First-principles data

compound, symmetry, case, functional, remark, highest Γ-point phonon frequency [cm^-1], experiment
BaPdAlGa, R3m, -, PET-MAD-S 1.6 (machine-learned potential), without LO-TO splitting, 262, -
zinc blende beryllium selenide, -, (111) in-plane biaxial strain of +1.2%, CAM-B3LYP, without LO-TO splitting, 505, "BeSe (F-43m): highest zone-centre phonon 501 cm⁻¹ (film, Raman scattering)"
Fe2CoPtNi2, P4mm, -, r2SCAN meta-GGA, without LO-TO splitting, 287, -
C5H8F4N2O, "C2/c, monoclinic", at 1 gigapascals, rVV10, without LO-TO splitting, 3053, -